crystal	symmetry	system	method	remark	result	measured
LaClAt2	R3m	+2% biaxial strain in the (0001) plane	HSE06+D3	-	lattice parameter along the a axis 4.961 Å; unit-cell edge length c 22.99 Å; mass per unit volume 6.042 g/cm^3; average distance from each atom to its closest neighbor 3.218 Å; shortest center-to-vertex distance in the Cl coordination polyhedron 2.864 Å; largest Cl–ligand distance in the first coordination shell 2.864 Å	-
rock-salt RbF	-	-	r²SCAN	-	enthalpy of formation -2.87 eV/atom	formation enthalpy = -133.23 kcal/mol (298 K)
BaSrMgAs2	Cmc21	-	r2SCAN+SOC	-	intrinsic σ/τ along the a axis at 600 K 5.3e-05 ×10¹⁸ per Ω m s; intrinsic σ/τ along the a axis at 900 K 0.0055 ×10¹⁸ per Ω m s; σbb/τ at zero doping and T = 600 K 1.3e-05 ×10¹⁸ per Ω m s; σbb/τ at zero doping and T = 900 K 0.0012 ×10¹⁸ per Ω m s; undoped electrical conductivity over relaxation time along the c axis at 600 K 2.3e-05 ×10¹⁸ per Ω m s; undoped electrical conductivity over relaxation time along the c axis at 900 K 0.0023 ×10¹⁸ per Ω m s	-
ZnGdCsTe3	Cmcm	at 300 K	r2SCAN+rVV10	-	50% thermal conductivity accumulation frequency at 100 nm grain size 36 cm⁻¹; 90% thermal conductivity accumulation frequency at 100 nm grain size 89 cm⁻¹	-
Pd4AuSb	C2/m	-	r²SCAN	-	reflectance at a wavelength of 450 nm 51 %; reflectance at a wavelength of 550 nm 58 %; reflectance at a wavelength of 633 nm 63 %; reflectance at a wavelength of 650 nm 64 %	-
Pd3EuS4	Pm-3n	-	r²SCAN	-	shear modulus μ 37.7 GPa; Young modulus 101 GPa; Poisson's ratio (μ) 0.34; mass per unit volume 6.59 g/cm^3; bulk modulus under hydrostatic loading 106 GPa; universal anisotropy index A^U 0.10	Pd3EuS4 (cubic, charge-ordered NaPt3O4-derived, Pm-3): bulk modulus = 103.5 GPa (300 K, synchrotron powder XRD)
TiRhPdGe	I-4m2	-	r²SCAN	-	unscreened Drude plasma energy 3.03 eV; minimum principal-axis bare plasma energy ħω_p,min 2.93 eV; energy of the lowest plasmon mode 14.01 eV; percentage of solar radiation absorbed by an opaque slab 46 %; VLT (10 nm film) 18 %; bandwidth of hyperbolic dispersion 0.00 eV	-
IrRuCoW	Pmmm	-	r²SCAN	-	calculated band gap with SOC 0.00 eV	-
HgMg3	R32	-	r²SCAN	-	ρλ figure of merit along the worst transport axis 18.9 ×10⁻¹⁶ Ω m²	-
ZnPd2Zr	Pmmn	-	r²SCAN	-	magnitude of e²qQ/h at the Pd site 45.8 MHz; highest NQR transition frequency for Pd 12.2 MHz; Vzz(Zn) 2.41 ×10²¹ V/m²; zinc electric field gradient (EFG) asymmetry parameter 0.04; magnitude of e²qQ/h at the Zn site 7.12 MHz; highest NQR transition frequency for Zn 2.14 MHz	-
Co3IrNb2	P63/mmc	(10-10) slab, 8.2 Å film	SG4	doubtful: it includes the strain energy of another functional's geometry	surface energy per unit area 2.87 J m⁻²	-
delafossite PdCoO2	R-3m	-	optB88-vdW	-	K0 210 GPa	bulk modulus = 224 GPa (3-layer polytype, powder, high-pressure XRD to 10 GPa)
Rh4MnCr3	I4/mmm	-	r²SCAN	metallic, and in good metals electrons carry most of the heat	B/G ratio 1.89; speed of longitudinal sound waves 5.73 km/s; transverse acoustic velocity 3.19 km/s; vm 3.55 km/s; Debye temperature TD 443 K; lower limit of lattice thermal conductivity 1.2 W/m·K	-
SnMgCu2Te4	I-4	(110) slab, outermost layer Te, subsurface CuMg, from the bulk band edges	r2SCAN+rVV10	-	surface ionization potential (IP) 5.25 eV	-
AlPd3Mn2	P2/m	-	r²SCAN	-	number of electrons in occupied 3d states per Mn atom 5.4; normalized first moment of the occupied Mn 3d projected density of states about EF -3.66 eV; number of electrons in occupied 4d states per Pd atom 9.4; normalized first moment of the occupied Pd 4d projected density of states about EF -3.85 eV; number of electrons in occupied 3p states per Al atom 2.4; normalized first moment of the occupied Al 3p projected density of states about EF -3.98 eV	-
CuLi8	I4/mmm	-	AM05	-	N(E) within ~0.2 eV of EF 0.460 states/eV per atom	-